Calculated properties

Sr3YFe4Sn12 in Pm-3n, no. 223
functional: r²SCAN
max. atomic moment: 2.48 Bohr magnetons
Js: 0.00 T
magnitude of the spin polarization at the Fermi level: 0.00 %
energy of the lowest non-ferromagnetic order relative to the ferromagnetic state: -18 meV per magnetic atom

GeIrF8 in P2/c
functional: r2SCAN+rVV10
remark: the magnetic order is undecided
max. atomic moment: 0.44 Bohr magnetons
Js: 0.00 T
energy of the lowest non-ferromagnetic order relative to the ferromagnetic state: -1 meV per magnetic atom

Pa3N4Te in R-3m
functional: r²SCAN
max. atomic moment: 0.24 Bohr magnetons
Js: 0.00 T
energy of the lowest non-ferromagnetic order relative to the ferromagnetic state: -2 meV per magnetic atom

scottyite (BaCu2Si2O7)
functional: r²SCAN
max. atomic moment: 0.65 Bohr magnetons
Js: 0.00 T
energy of the lowest non-ferromagnetic order relative to the ferromagnetic state: -31 meV per magnetic atom
lab value: ordered moment 0.16 μB (for Cu, neutron diffraction)

FeCoNi2 in Cmcm
functional: r²SCAN
max. atomic moment: 2.99 Bohr magnetons
Js: 1.57 T
energy of the lowest non-ferromagnetic order relative to the ferromagnetic state: 89 meV per magnetic atom

RbBaFe3O6 in C222_1, no. 20
functional: r²SCAN
max. atomic moment: 3.44 Bohr magnetons
Js: 0.00 T
energy of the lowest non-ferromagnetic order relative to the ferromagnetic state: -508 meV per magnetic atom

Fe7Rh2Ga in P4/mmm
functional: PBEsol
max. atomic moment: 2.79 Bohr magnetons
Js: 1.74 T
magnitude of the spin polarization at the Fermi level: 25 %
energy of the lowest non-ferromagnetic order relative to the ferromagnetic state: 14 meV per magnetic atom

Zr5CoSb3 in P6_3/mcm, no. 193
functional: r²SCAN
max. atomic moment: 1.39 Bohr magnetons
Js: 0.00 T
magnitude of the spin polarization at the Fermi level: 0.00 %
energy of the lowest non-ferromagnetic order relative to the ferromagnetic state: -5 meV per magnetic atom

Mn2CoGa3 in P4/mmm
functional: r²SCAN
max. atomic moment: 3.39 Bohr magnetons
Js: 0.00 T
magnitude of the spin polarization at the Fermi level: 0.00 %
energy of the lowest non-ferromagnetic order relative to the ferromagnetic state: -35 meV per magnetic atom

Fe5Sn in P-3m1
functional: r²SCAN
max. atomic moment: 2.87 Bohr magnetons
Js: 1.93 T
magnitude of the spin polarization at the Fermi level: 36 %
energy of the lowest non-ferromagnetic order relative to the ferromagnetic state: 70 meV per magnetic atom

K2Ca9Ni6Ru18P24 in C222, no. 21
functional: r²SCAN
remark: the magnetic order is undecided
max. atomic moment: 0.44 Bohr magnetons
Js: 0.00 T
magnitude of the spin polarization at the Fermi level: 0.00 %
energy of the lowest non-ferromagnetic order relative to the ferromagnetic state: -2 meV per magnetic atom

Tm6Fe2Al in Immm, no. 71
functional: r²SCAN
remark: 4f moments left out
max. atomic moment: 2.29 Bohr magnetons
Js: 0.14 T
magnitude of the spin polarization at the Fermi level: 10 %
energy of the lowest non-ferromagnetic order relative to the ferromagnetic state: 4 meV per magnetic atom

Ba7PbLa16Cu4Pt4O40 in P1, no. 1
functional: r2SCAN+U
remark: the magnetic order is undecided
max. atomic moment: 0.63 Bohr magnetons
Js: 0.04 T
energy of the lowest non-ferromagnetic order relative to the ferromagnetic state: 0.0 meV per magnetic atom

MnZn2As2 in Ibam, no. 72
functional: r²SCAN
max. atomic moment: 4.02 Bohr magnetons
Js: 0.00 T
energy of the lowest non-ferromagnetic order relative to the ferromagnetic state: -224 meV per magnetic atom

Cr2Ga3Si in Cmce
functional: r²SCAN
max. atomic moment: 3.35 Bohr magnetons
Js: 0.05 T
magnitude of the spin polarization at the Fermi level: 22 %
energy of the lowest non-ferromagnetic order relative to the ferromagnetic state: -180 meV per magnetic atom

Dy2Mn3Si5 in P4/mnc, no. 128
functional: r²SCAN
remark: 4f moments left out; the magnetic order is undecided
max. atomic moment: 2.45 Bohr magnetons
Js: 0.13 T
magnitude of the spin polarization at the Fermi level: 12 %
energy of the lowest non-ferromagnetic order relative to the ferromagnetic state: -59 meV per magnetic atom

CoRuO3 in C2/m, no. 12
functional: r2SCAN+U
max. atomic moment: 2.44 Bohr magnetons
Js: 0.00 T
magnitude of the spin polarization at the Fermi level: 0.00 %
energy of the lowest non-ferromagnetic order relative to the ferromagnetic state: -26 meV per magnetic atom

4H-BaMnO3 in P63/mmc
functional: r2SCAN+U
max. atomic moment: 2.56 Bohr magnetons
Js: 0.00 T
energy of the lowest non-ferromagnetic order relative to the ferromagnetic state: -56 meV per magnetic atom
lab value: BaMnO3 (P63cm): ordered moment 1.31 μB (for Mn, at 1.7 K, by neutron diffraction, on a powder)

Co3Ag3Sb4 in C2/m, no. 12
functional: r2SCAN+rVV10
max. atomic moment: 0.83 Bohr magnetons
Js: 0.00 T
magnitude of the spin polarization at the Fermi level: 0.00 %

CoRu3 in P-6m2, no. 187
functional: r²SCAN
max. atomic moment: 1.82 Bohr magnetons
Js: 0.37 T
magnitude of the spin polarization at the Fermi level: 15 %
energy of the lowest non-ferromagnetic order relative to the ferromagnetic state: 22 meV per magnetic atom

NbNi12Sb3 in P4/mmm, no. 123
functional: r²SCAN
remark: the magnetic order is undecided
max. atomic moment: 0.25 Bohr magnetons
Js: 0.00 T
magnitude of the spin polarization at the Fermi level: 0.00 %
energy of the lowest non-ferromagnetic order relative to the ferromagnetic state: 0.0 meV per magnetic atom

AgMg15Hf8O32 in Cm, no. 8
functional: r²SCAN
remark: the magnetic order is undecided
max. atomic moment: 0.41 Bohr magnetons
Js: 0.02 T
energy of the lowest non-ferromagnetic order relative to the ferromagnetic state: 0.0 meV per magnetic atom

Mn2Si in P4/nmm
functional: r²SCAN
max. atomic moment: 3.63 Bohr magnetons
Js: 0.00 T
magnitude of the spin polarization at the Fermi level: 0.00 %
energy of the lowest non-ferromagnetic order relative to the ferromagnetic state: -16 meV per magnetic atom

Sr3WCr2MnCu2 in Cmcm, no. 63
functional: r²SCAN
max. atomic moment: 3.95 Bohr magnetons
Js: 0.00 T
magnitude of the spin polarization at the Fermi level: 0.00 %